First-principles data

At the BEEF-vdW level, thallium (Tl) (P63/mmc) shows a P-wave velocity of 1.71 km s⁻¹, a transverse sound speed cT of 0.731 km s⁻¹ and a θD of 74.8 K. Experiment gives it a longitudinal speed of sound of 1630 m/s (293 K), a transverse speed of sound of 480 m/s and a Debye temperature of 96 K (hexagonal). At the r2SCAN+rVV10 level, hexagonal ReB2 (P63/mmc) shows a P-wave velocity of 7.68 km s⁻¹, a transverse sound speed cT of 4.81 km s⁻¹ and a θD of 753 K. Experimentally, it has a Debye temperature of 738 K (polycrystal, 300 K, from elastic constants, resonant ultrasound spectroscopy). At the r2SCAN+rVV10 level, amorphous Si0.81B0.19O0.76N0.76 (remark: a learned potential made the glass; the cells have voids) shows a compressional wave velocity of 7.68 km s⁻¹ and a shear sound velocity of 4.51 km s⁻¹. At the r2SCAN+rVV10 level, amorphous SiO2-B2O3-Al2O3-Li2O (molar ratio 71.8:16:6.4:5.8) (remark: a learned potential made the glass) shows a compressional wave velocity of 5.24 km s⁻¹ and a shear sound velocity of 3.13 km s⁻¹.